Computed values

CdZnSe2 [P3m1], interstitial H, in the growth that favours it most by r²SCAN+rVV10 with HSE06 band edges → formation energy (charge +1, Fermi level at VBM) 0.78 eV, formation energy (charge -1, Fermi level at VBM) 3.57 eV
Ga2Al2B3As7 [#160] by r²SCAN → mean atomic volume 18.9 Å3/atom
calcium nickel vanadium oxide Ca3NiVO6 [#167] by r²SCAN → mean density of states in a window of roughly ±0.4 eV centred on EF 0.307 states/eV per atom, near-EF spin polarization 65.98 %, largest on-site spin moment 1.594 Bohr magnetons
calcium manganese palladium antimonide Ca2MnPd3Sb4 [#115] by r²SCAN → ρλ product along the least favorable axis 56.5 ×10⁻¹⁶ Ω m², current spin polarization -9 %
intermetallic SrCaRh2Sn2 [#74] by HSE → mean density of states in a window of roughly ±0.4 eV centred on EF 0.490 states/eV per atom, mixing enthalpy with respect to P4/nmm SrRhSn and P4/nmm CaRhSn 5.395 meV/atom
potassium lanthanum neodymium telluride K3La2NdTe6 [#12] by r²SCAN+rVV10 → closest Nd–Te contact distance 3.19 Å, closest La–Te contact distance 3.23 Å, closest K–Te contact distance 3.50 Å
bismuth cobalt ruthenium oxide Bi2CoRuO8 [#65] by r²SCAN+U → Co-site μ_spin magnitude (incl. SOC) 2.51 Bohr magnetons, Ru-site μ_spin magnitude (incl. SOC) 1.21 Bohr magnetons
PtZrSe3Te [#156], on the lattice of HfZrSe3Te by rVV10 → lowest q = 0 optical phonon frequency ν_opt (minus sign if imaginary) 14.72 1/cm
strontium vanadium nitride SrVN2 [#14], (100) face, outermost layer Sr, subsurface N by r²SCAN → average surface stress (fxx + fyy)/2 (positive in tension) 0.5 N/m
Mg2MnRuN4 [P1] by r²SCAN → calculated minimum vertical gap between the valence and conduction bands 0.12 eV
hafnium zirconium carbide HfZr2C3 [#164] by r²SCAN → shear modulus 179 GPa, elastic modulus (E) 428 GPa, Poisson's ratio (μ) 0.20, ρ 8.53 g cm⁻³, B 235 GPa, universal anisotropy index (5G_V/GR + KV/KR − 6) 0.01
strontium nickel zirconium sulfide Sr2Ni2ZrS5 [#12] by r²SCAN → mean on-site force constant Φii of Sr 70 N/m, mean on-site force constant Φii of Ni 102 N/m, mean on-site force constant Φii of Zr 105 N/m, mean on-site force constant Φii of S 118 N/m
C11H11BrS3Si [#2] by r²SCAN+rVV10 → Br 4p orbital occupancy per atom 5.1, mean energy of the filled bromine 4p states measured from the valence band edge -3.04 eV
Zr2Co3Sn2 [R3m], (10-11) surface, ending in half a plane of Sn over Zr by r²SCAN → WF 3.84 eV
Ag3Au [Pmmn] by r²SCAN → ratio of absorption cross-section to particle volume for a small sphere suspended in water at wavelengths of 400 to 700 nm 43 μm²/μm³, ratio of absorption cross-section to particle volume for a small sphere suspended in water at wavelengths of 700 to 1350 nm 0.84 μm²/μm³
kagome FeGe by AM05 → mean density of states in a window of roughly ±0.2 eV centred on EF 0.855 states/eV per atom, near-EF spin polarization -43.75 %, largest on-site spin moment 1.430 Bohr magnetons [expt.: ordered moment 1.6 μB (single crystal, for Fe, 4.2 K, single-crystal neutron diffraction)]
titanium palladium silicide TiPdSi [#62], As_Si center, 1 in 16 by HSE → calculated energy gap between occupied and unoccupied states 0.000 eV
Mg3Ni4P4 [Immm] by r²SCAN → mean atomic volume 13.2 Å3/atom
Rb2AgBiF6 [Fm-3m] by HSE → ρ 4.897 g cm⁻³, mean distance to the closest neighbouring atom 2.476 Å, a-axis length 9.346 Å, average Bi-site bond length (6 nearest neighbors) 2.245 Å
alpha-Si3N4, Si_i center by r²SCAN with HSE06 band edges → number of unpaired electrons (q = +3) 1, number of unpaired electrons (q = +2) 0.00, number of unpaired electrons (q = +1) 1, number of unpaired electrons (q = 0) 0.00, number of unpaired electrons (q = -1) 1, number of unpaired electrons (q = -2) 0.00
intermetallic Fe9Rh7 [#221] by r²SCAN → nearest-neighbour Fe–Fe distance 2.55 Å, closest Fe–Rh contact distance 2.57 Å
2D layered perovskite Cs3Sb2I9 by r²SCAN+rVV10 (remark: has imaginary modes) → most imaginary phonon frequency -9 1/cm, maximum phonon wavenumber 170 1/cm
intermetallic Mg2Ni3In2 [#166] by r²SCAN → average atomic basin volume of magnesium from Bader analysis 5.7 Å^3, average atomic basin volume of nickel from Bader analysis 19.3 Å^3, average atomic basin volume of indium from Bader analysis 21.6 Å^3
SrGeTeO6 [#149], at 600 K by r²SCAN → median free path ℓ of the phonons that carry heat 15 nm, median group velocity vg of the heat carriers 3.1 km/s, median relaxation time of heat-carrying phonons 5.4 ps
nickel telluride Ni3Te2 [#11] by r²SCAN → elastic modulus c46 -2.8 GPa
orthorhombic CaH2, holes by r²SCAN+SOC → (S²σ/τ)_max at T = 300 K 15 ×10¹⁰ W/(m K² s), (S²σ/τ)_max at T = 600 K 33 ×10¹⁰ W/(m K² s), (S²σ/τ)_max at T = 900 K 49 ×10¹⁰ W/(m K² s)
lanthanum scandium telluride LaScTe3 [#62] by r²SCAN+SOC → r2SCAN band gap with spin-orbit coupling 0.00 eV
intermetallic NbPdGa [#107] by SevenNet-l3i5 (machine-learned potential) → lowest q = 0 optical phonon frequency ν_opt (minus sign if imaginary) 113.8 1/cm
rubidium barium lead sulfide Rb2BaPb2S4 [#12] by r²SCAN+rVV10 → formation energy relative to the convex hull 45 meV/atom, atomization energy per atom 3.73 eV atom⁻¹, ρ 4.85 g cm⁻³, heat of formation with spin-orbit effects included -1.214 eV atom⁻¹
intermetallic La3AgZn2 [#123] by r²SCAN → ħω_p (intraband, unscreened) 3.82 eV, lowest principal unscreened plasma frequency 3.17 eV, lowest plasmon excitation energy 11.51 eV, plasmonic quality factor −ε1/ε2 at 633 nm 0.34, solar absorptance of an opaque sample 38 %, VLT (10 nm film) 26 %
intermetallic Fe2Pt2Ni3 [#65], -0.5% uniaxial strain along [100] by GGA-PBEsol → maximum first-shell bond length around platinum 2.777 Å, mean transverse normal strain 0.167 %
lanthanum beryllium scandium sulfide La3BeScS7 [#173], at 600 K by r²SCAN → lattice thermal conductivity (kL) 1.2 W/(m·K), isotopically pure κph 1.2 W/(m·K), lattice thermal conductivity at a grain size of 100 nm 1.0 W/(m·K), lattice contribution to the thermal diffusivity 0.71 mm²/s, CV 1.74 MJ/(m³ K), heat-capacity-weighted mean anharmonic linewidth relative to frequency (%) 4.3